Calculated properties

PdBaH2 (R-3m) by PBEsol (remark: doubtful) => mean electronic dielectric constant ε∞ 7.880, orientationally averaged refractive index in the long-wavelength limit 2.807
Zn2CaF6 (C2/m) by r2SCAN => energy above the convex hull 37 meV/atom, cohesive energy (E_coh) 4.25 eV/atom, mass density 3.88 g cm⁻³
AlZn7Y2 (P-4m2) by r2SCAN => E_form -0.39 eV/atom
PrHg(110) covered by Ta(110) by r2SCAN+rVV10 => interface separation energy 2.80 J/m², minimum distance across the interface d_min 2.93 Å, work function of the film minus that of the substrate 1.60 eV
Ta15Ba2O32 (R-3) by r2SCAN => DOS at the Fermi level (SOC included) 0.21 per eV per atom
ZnGaInO4 (P2/m), Si substitutional on Ga next to a Zn-on-Ga antisite defect, long-range-ordered alloy by HSE06 => donor level (+/0) above Ev 0.30 eV, donor ionization energy (+/0) 2.69 eV
Ru2ThB2 (Fddd) by r2SCAN => G-modulus 59 GPa, E-modulus 161 GPa
ε-InSe by r2SCAN+rVV10 => ⟨V_Bader⟩(In) 24.6 Å^3, ⟨V_Bader⟩(Se) 34.3 Å^3
Ca2Cu2ZnO2S2 (I4/mmm), +1.5% biaxial strain in the (100) plane by HSE06 => computed Eg 2.15 eV
glassy (In2O3)0.538(SnO2)0.277(ZnO)0.185 by r2SCAN (remark: a learned potential made the glass) => static relative permittivity εr 16.016
monoclinic VInO4 (C2/m), hole carriers by r2SCAN+SOC => Seebeck coefficient at 900 K and a carrier concentration of 1e+18 cm⁻³ 819 μV K⁻¹, Seebeck coefficient at 900 K and a carrier concentration of 1e+19 cm⁻³ 621 μV K⁻¹, Seebeck coefficient at 900 K and a carrier concentration of 1e+20 cm⁻³ 423 μV K⁻¹, Seebeck coefficient at 900 K and a carrier concentration of 1e+21 cm⁻³ 231 μV K⁻¹
Mn(SO4)2·2H2O (P-1) by r2SCAN+U+rVV10 => electron effective mass me* (6° off the b-axis) 4.8 m_e, electron effective mass at 6° from c* 5.7 m_e, me* at 3° from the (100) plane normal 49 m_e
ZnMn3C2 (P6_3/mmc) by r2SCAN => magnetization 1.33 T, spin polarization at EF -25 %
C15 Ir2Ho by optB86b-vdW => a-axis lattice constant 7.511 Å [measured: a = 7.49 Å (C15 Cu2Mg type)]
Ga2Te3 (Cc), Ge substitutional on Ga by the study of a defect in HSE06 (with r2SCAN+rVV10's lattice and size correction) => HSE06 acceptor ionisation energy of the defect, measured from the top of the valence band 0.66 eV, HSE06 ionization energy of the deepest defect level, measured from the nearer band edge 0.66 eV, EC − ED for Ge (HSE06) 0.71 eV
YAgLi2Br6 (C2) by r2SCAN+rVV10 shifted to the HSE06 gap => n(0) 1.90, high-frequency dielectric constant 3.59, optical constant n at 589 nm 1.94, zero-frequency electronic birefringence Δn(0) 0.011, 589 nm birefringence 0.012, Abbe number Vd 30
Ag6W3O20Te4 (C2/c), missing Te atom, 8f site at (0.23, 0.37, 0.65) by HSE06 => donor level (+/0) above Ev 0.48 eV, donor ionization energy (+/0) 3.41 eV, acceptor ionization energy (0/−) 0.82 eV, acceptor level (0/−) below Ec 3.07 eV
Sc2HfRu3 (P4/mmm) by r2SCAN => absorptive part of the interband relative permittivity at 3 eV 14, absorptive part of the interband relative permittivity at 5 eV 14
EuAsO2Cl (P2_1/m) by r2SCAN => conduction-band density-of-states effective mass 2.1 m_e, NC (300 K) 7.6e+19 cm⁻³, energy of the next same-spin conduction band above the lowest conduction band 0.28 eV, spin splitting between the conduction band edges 0.07 eV, valence band DOS mass 30 m_e, effective density of states in the valence band at 300 K 4.1e+21 cm⁻³
SnGeO3 (P21/c), electrons by HSE06+SOC => Seebeck coefficient at 900 K and a carrier concentration of 1e+18 cm⁻³ -575 μV K⁻¹, Seebeck coefficient at 900 K and a carrier concentration of 1e+19 cm⁻³ -378 μV K⁻¹, Seebeck coefficient at 900 K and a carrier concentration of 1e+20 cm⁻³ -191 μV K⁻¹, Seebeck coefficient at 900 K and a carrier concentration of 1e+21 cm⁻³ -68 μV K⁻¹
2H delafossite AlCuO2 by r2SCAN => high-frequency dielectric constant ε∞ (r2SCAN) 5.25 [measured: AlCuO2 (R-3m): electronic permittivity 3.6 (single crystal, along c, refractive index from interference fringes)]
CoSi2(111) covered by Ca(OH)2(0001) by r2SCAN+rVV10 (remark: this method missed its lab check) => normal component of the film's electronic dielectric tensor 2.49
YRhAu2 (I4/mmm) by MACE-MPA-0 (machine-learned potential) => softest optical mode frequency at q = 0 (negative if unstable) 76.84 cm^-1
BaCa6Mg (R-3m) by r2SCAN => G-modulus 6.3 GPa, E-modulus 16.6 GPa, Poisson's ratio 0.33, mass density 1.97 g cm⁻³, bulk modulus 15.8 GPa, universal elastic anisotropy (AU) 10